DFT results

Pb3SSe2 (P-3m1)
functional: r²SCAN
min. optical phonon freq. at Γ (imag. as negative): 32.92 1/cm
direction-averaged CLTE at 300 K: 24.51 ×10⁻⁶ K⁻¹
linear thermal expansivity normal to the c-axis at 300 K: 25.19 ×10⁻⁶ K⁻¹
linear expansion coefficient α∥c at 300 K: 23.15 ×10⁻⁶ K⁻¹
heat-capacity-weighted average of the mode Grüneisen parameters at 300 K: 2.772
Cp at 300 K: 155.82 J/(mol K)

monoclinic ordered Ga0.5Al0.5Sb (P2/m)
functional: PBEsol
min. optical phonon freq. at Γ (imag. as negative): 35.88 1/cm
direction-averaged CLTE at 300 K: 5.513 ×10⁻⁶ K⁻¹
heat-capacity-weighted average of the mode Grüneisen parameters at 300 K: 0.628
Cp at 300 K: 46.86 J/(mol K)
S at 298.15 K: 73.24 J/(mol K)

NbCu3 (I4/mmm)
functional: r²SCAN
min. optical phonon freq. at Γ (imag. as negative): 170.1 1/cm
direction-averaged CLTE at 300 K: 11.14 ×10⁻⁶ K⁻¹
heat-capacity-weighted average of the mode Grüneisen parameters at 300 K: 1.959
Cp at 300 K: 97.04 J/(mol K)
S at 298.15 K: 135.60 J/(mol K)

orthorhombic ordered SrSe0.25Te0.75 (Cmmm)
functional: r²SCAN
min. optical phonon freq. at Γ (imag. as negative): 53.54 1/cm
direction-averaged CLTE at 300 K: 14.97 ×10⁻⁶ K⁻¹
heat-capacity-weighted average of the mode Grüneisen parameters at 300 K: 1.478
Cp at 300 K: 49.82 J/(mol K)
S at 298.15 K: 89.06 J/(mol K)

rhombohedral CdAlAsS (R3m)
functional: PBEsol
min. optical phonon freq. at Γ (imag. as negative): 54.64 1/cm
direction-averaged CLTE at 300 K: 4.847 ×10⁻⁶ K⁻¹
heat-capacity-weighted average of the mode Grüneisen parameters at 300 K: 0.610
Cp at 300 K: 90.44 J/(mol K)
S at 298.15 K: 125.80 J/(mol K)

O3-sodium cobalt oxide (NaCoO2)
functional: PBEsol
min. optical phonon freq. at Γ (imag. as negative): 197.7 1/cm
direction-averaged CLTE at 300 K: 10.16 ×10⁻⁶ K⁻¹
linear thermal expansivity normal to the c-axis at 300 K: 7.060 ×10⁻⁶ K⁻¹
linear expansion coefficient α∥c at 300 K: 16.37 ×10⁻⁶ K⁻¹
heat-capacity-weighted average of the mode Grüneisen parameters at 300 K: 1.365
Cp at 300 K: 75.48 J/(mol K)
experiment: linear thermal expansion coefficient = 17.1 10⁻⁶/K (O3-type layered, powder, along c, 300 K, temperature-dependent synchrotron XRD), linear thermal expansion coefficient = 9.8 10⁻⁶/K (O3-type layered, powder, in the basal plane, 300 K, temperature-dependent synchrotron XRD)

orthorhombic PbSi5 (Imm2)
functional: PBEsol
min. optical phonon freq. at Γ (imag. as negative): 60.19 1/cm
direction-averaged CLTE at 300 K: 2.427 ×10⁻⁶ K⁻¹
heat-capacity-weighted average of the mode Grüneisen parameters at 300 K: 0.356
Cp at 300 K: 126.96 J/(mol K)
S at 298.15 K: 157.26 J/(mol K)

orthorhombic InGaAl3N5 (Imm2)
functional: r²SCAN
min. optical phonon freq. at Γ (imag. as negative): 109.4 1/cm
direction-averaged CLTE at 300 K: 2.984 ×10⁻⁶ K⁻¹
heat-capacity-weighted average of the mode Grüneisen parameters at 300 K: 0.728
Cp at 300 K: 164.9 J/(mol K)
S at 298.15 K: 141.5 J/(mol K)

orthorhombic ScBiO4 (Cmmm)
functional: PBEsol
min. optical phonon freq. at Γ (imag. as negative): 94.19 1/cm
direction-averaged CLTE at 300 K: 4.062 ×10⁻⁶ K⁻¹
heat-capacity-weighted average of the mode Grüneisen parameters at 300 K: 0.746
Cp at 300 K: 118.68 J/(mol K)
S at 298.15 K: 123.12 J/(mol K)

orthorhombic AgCuAl2 (Pmmm)
functional: PET-OMAD-S (machine-learned potential)
min. optical phonon freq. at Γ (imag. as negative): 68.76 1/cm
direction-averaged CLTE at 300 K: 27.23 ×10⁻⁶ K⁻¹
heat-capacity-weighted average of the mode Grüneisen parameters at 300 K: 3.324
Cp at 300 K: 99.88 J/(mol K)
S at 298.15 K: 126.52 J/(mol K)

monoclinic Sc2InYN4 (P2/m)
functional: PBEsol
min. optical phonon freq. at Γ (imag. as negative): 113.4 1/cm
direction-averaged CLTE at 300 K: 8.884 ×10⁻⁶ K⁻¹
heat-capacity-weighted average of the mode Grüneisen parameters at 300 K: 1.874
Cp at 300 K: 163.04 J/(mol K)
S at 298.15 K: 155.20 J/(mol K)

orthorhombic Al3P2Sb (Imm2)
functional: PBEsol
min. optical phonon freq. at Γ (imag. as negative): 81.75 1/cm
direction-averaged CLTE at 300 K: 3.196 ×10⁻⁶ K⁻¹
heat-capacity-weighted average of the mode Grüneisen parameters at 300 K: 0.455
Cp at 300 K: 128.94 J/(mol K)
S at 298.15 K: 152.46 J/(mol K)